First-principles data

With DFT-r2SCAN, we obtain for BaGe2 (Pnma) (remark: without LO-TO splitting) a maximum zone-center phonon frequency (no LO-TO splitting) of 289 cm^-1. Calculations on tetragonal HfNTi (#129) with DFT-HSE06 (remark: without LO-TO splitting) yield a maximum zone-center phonon frequency (no LO-TO splitting) of 527 cm^-1. Calculations on Ir7Rh3 (C2/m) with MACE-MPA-0 (machine-learned potential) (remark: without LO-TO splitting) yield a maximum zone-center phonon frequency (no LO-TO splitting) of 200 cm^-1. Calculations on tetragonal Fe3V (#139) with MACE-MPA-0 (machine-learned potential) (remark: without LO-TO splitting) yield a maximum zone-center phonon frequency (no LO-TO splitting) of 208 cm^-1. With DFT-r2SCAN, we obtain for monoclinic AgO8PdS2 (#12) (remark: without LO-TO splitting) a maximum zone-center phonon frequency (no LO-TO splitting) of 1260 cm^-1. Calculations on tetragonal BIn2P3 (#119) with SOGGA (remark: without LO-TO splitting) yield a maximum zone-center phonon frequency (no LO-TO splitting) of 607 cm^-1. As measured, S (Fddd) at ambient pressure has a highest zone-centre phonon of 476.8 cm⁻¹ (vibrational spectroscopy below 20 K). Calculations on orthorhombic elemental sulfur (#67) (under 0.5 GPa) with PET-OMat-S+D3(BJ) (machine-learned potential) (remark: doubtful: it relaxed to a cell whose proportions differ from the given one's by over 8%; without LO-TO splitting) yield a maximum zone-center phonon frequency (no LO-TO splitting) of 737 cm^-1. Calculations on monoclinic Cu2STe2 (#12) ((001)-plane biaxial strain: -1.5%) with DFT-r2SCAN (remark: without LO-TO splitting) yield a maximum zone-center phonon frequency (no LO-TO splitting) of 294 cm^-1. Calculations on orthorhombic monocalcium gallate (#40) with DFT-r2SCAN (remark: has imaginary modes; without LO-TO splitting) yield a maximum zone-center phonon frequency (no LO-TO splitting) of 772 cm^-1. With MACE-MPA-0 (machine-learned potential), we obtain for orthorhombic CHfN2Nb3 (#44) (remark: without LO-TO splitting) a maximum zone-center phonon frequency (no LO-TO splitting) of 558 cm^-1. Calculations on tetragonal Co2PdSi2 (#127) with DFT-PBEsol (remark: without LO-TO splitting) yield a maximum zone-center phonon frequency (no LO-TO splitting) of 427 cm^-1. Calculations on trigonal Cd2Pt3 (#164) with DFT-HSE06 (remark: without LO-TO splitting) yield a maximum zone-center phonon frequency (no LO-TO splitting) of 185 cm^-1.